Computed values

r2SCAN gives amorphous Ga44Zn27Si16Sn13 oxide (remark: a learned potential made the glass) a dielectric constant κ (static) of 10.362.
r2SCAN predicts that ZrCu3Zn [#11] has an orbital-resolved DOS at EF for Zr 4d (eV⁻¹ per Zr atom) of 1.20, an orbital-resolved DOS at EF for Cu 3d (eV⁻¹ per Cu atom) of 0.11 and an orbital-resolved DOS at EF for Zn 3d (eV⁻¹ per Zn atom) of 0.008.
r2SCAN predicts that Sc3Pd2AuIn3 [#189] has an EFG Vzz (Sc) of 1.28 ×10²¹ V/m², an EFG asymmetry parameter η at the Sc site of 0.52, a magnitude of e²qQ/h at the Sc site of 6.82 MHz, a Sc NQR frequency ν_NQR (highest line) of 1.42 MHz, an EFG Vzz (Pd) of 15.0 ×10²¹ V/m² and an EFG asymmetry parameter η at the Pd site of 0.00.
HSE06+SOC gives holes in zirconium(I) bromide (ZrBr) [#166] a maximum power factor per unit relaxation time (PF/τ) for Seebeck magnitudes ≥ 100 μV/K at 600 K of 9.0 ×10¹⁰ W/(m K² s).
r²SCAN+SOC predicts that holes in In3SiF7 [Cm] has a maximum PF/τ at 300 K of 18 ×10¹⁰ W/(m K² s), a maximum PF/τ at 600 K of 32 ×10¹⁰ W/(m K² s) and a maximum PF/τ at 900 K of 42 ×10¹⁰ W/(m K² s).
r²SCAN+rVV10 with HSE06 band edges gives fluorine replacing selenium (FSe) in 2H-tungsten(IV) selenide (in the growth limit that most favours this defect) an E_form at the VBM (q = +1) of 1.21 eV, an E_form at the VBM (q = 0) of 2.03 eV and an E_form at the VBM (q = -1) of 3.37 eV.
SevenNet-l3i5 (machine-learned potential) gives V3Mo8 [#12] (remark: without LO-TO splitting) a highest-frequency Γ mode without LO–TO splitting of 217 cm-1.
HSE06 gives C12H15ClN4O3 [#2] a theoretical minimum direct energy gap of 2.65 eV and a theoretical band gap with SOC of 2.65 eV.
r²SCAN+rVV10 gives cubic potassium hexabromotellurate(IV) [#225] a formation energy relative to the convex hull of 23 meV atom⁻¹, an atomization energy per atom of 2.60 eV/atom, a theoretical density of 3.80 g/cm3 and a formation energy with SOC of -1.124 eV/atom.
r2SCAN predicts that Ti6GeC3 [#11] has an E_f of -0.77 eV/atom.
r²SCAN+U gives RbUF5 [#14] a F 2p orbital occupancy per atom of 5.5 and a centre of gravity of the occupied F 2p states with respect to the top of the valence band of -4.58 eV.
HSE06 predicts that the strontium self-interstitial (Sr(i)) in strontium orthogermanate (Sr2GeO4) [#14] (remark: further charges may be stable) has a (2+/0) level relative to the valence band maximum of 4.04 eV and a (2+/0) level's depth below the conduction band minimum of 1.49 eV.
r2SCAN predicts that a neutral Cu vacancy (11-fold site) in Cu7Zn2 [P-62m] (27-atom cell) has an average outward displacement of the defect's nearest neighbors of -0.046 Å and a maximum host-atom displacement of 0.076 Å.
r²SCAN+U gives Sr3Fe2ScO9 [P-3m1] a Fe local moment of 3.17 μ_B.
r²SCANh gives fergusonite LaNbO4 [C2/c] (-2% biaxial strain in the (010) plane) a theoretical direct gap Eg,dir of 5.293 eV. Experiment gives unstrained LaNbO4 (monoclinic fergusonite, C2/c) a band gap of 4.35 eV (powder, UV-vis diffuse reflectance).
SG4 predicts that gallium orthotantalate (GaTaO4) [#65] has a transverse wave speed cT in a polycrystalline solid of 3.543 km s⁻¹ and a Debye temperature from elastic constants of 530.1 K.
r2SCAN gives Ba5LaO6 [#12] a bare conduction-electron plasma energy Ep of 2.70 eV, a minimum unscreened plasma energy over polarizations of 2.43 eV, a lowest plasmon energy of 1.51 eV, a width of the transparency window above the plasmon of 3.13 eV, an opaque-surface solar absorptance α_sol of 68 % and a light transmittance τv of a 10 nm layer of 98 %.
r²SCAN+rVV10 predicts that amorphous 58HfO2·42SiO2 (remark: a learned potential made the glass) has a mass per unit volume of 6.28 g/cm3.
r²SCAN+rVV10 and r²SCAN predicts that Zn2In2S5 [#160] (remark: signs depend on the cell's orientation) has a piezoelectric coefficient d15 of -6.6 pC/N, a piezoelectric coefficient d22 of -0.6 pC/N, a piezoelectric coefficient d31 of 2.1 pC/N and a piezoelectric coefficient d33 of -13.4 pC/N.
r2SCAN gives BiVO4 [Pbcn] a theoretical density of 6.74 g/cm3, an energy above the convex hull of competing phases of 8 meV atom⁻¹ and an atomization energy per atom of 5.16 eV/atom. In the lab, it shows a density of 6.57 g/cm³ (pucherite, calculated from X-ray cell).
r2SCAN gives La6Gd2O11 [#164] a K0 of 103 GPa.
r²SCAN+U predicts that Ba3In2PuO9 [P-3m1] has a magnitude of the Pu spin magnetic moment with spin-orbit coupling of 1.98 μ_B.
r²SCAN and r²SCAN+rVV10 gives ZnAlSbTe [#160] (remark: signs depend on the cell's orientation) a bare electronic contribution to r33 of -3.42 pm/V, a bare electronic contribution to r22 of 2.32 pm/V, a bare electronic contribution to r13 of 1.84 pm/V and a bare electronic contribution to r51 of 1.80 pm/V.
r2SCAN gives Ni3Si8 [#164] an E_f of -0.24 eV/atom.
r2SCAN gives FePdPt4 [P4/mmm] a logarithmic volume derivative of the magnetic moment of 0.96 and a bulk modulus B of 236 GPa.
r²SCAN+rVV10 predicts that RbN3(100) [I4/mcm] grown on MoTe2(0001) [P63/mmc] has an ideal work of separation (W_sep) of 0.265 J/m2, a d_min (film–substrate) of 3.43 Å and an interface dipole Δ of -0.124 eV.
r²SCAN+rVV10 gives Ca6CuN [#12] a DOS(EF) of 0.64 per eV per atom.
r2SCAN predicts that Nb7Ru6B8 [P6/m] has a Nb-projected mean phonon frequency of 218 cm-1, a Ru-projected mean phonon frequency of 194 cm-1 and a B-projected mean phonon frequency of 543 cm-1.
r2SCAN gives Sc8NiGa3 [#186] a Sc 3d orbital occupancy per atom of 1.8, a barycentre of the filled part of the Sc 3d band referenced to the Fermi energy of -1.63 eV, a Ni 3d orbital occupancy per atom of 8.8, a barycentre of the filled part of the Ni 3d band referenced to the Fermi energy of -2.52 eV, a Ga 4s orbital occupancy per atom of 1.3 and a barycentre of the filled part of the Ga 4s band referenced to the Fermi energy of -6.68 eV.
r²SCAN+rVV10 predicts that La2AsSe [#166] has a C11 of 127 GPa, a C12 of 39.0 GPa, a C13 of 55.6 GPa, a C33 of 106 GPa, a C44 of 60.4 GPa and a C14 of 24.0 GPa.
r2SCAN gives Ni2AsTe [#187] a mean Bader atomic volume of nickel of 11.6 Å³, a mean Bader atomic volume of arsenic of 18.8 Å³ and a mean Bader atomic volume of tellurium of 22.7 Å³.
r²SCAN+rVV10 predicts that K6MnSe4 [#186] (300 K) has a lattice thermal conductivity along the a axis of 0.96 W/(m·K), a lattice thermal conductivity along [010] of 0.96 W/(m·K) and a κph ∥ c of 1.0 W/(m·K).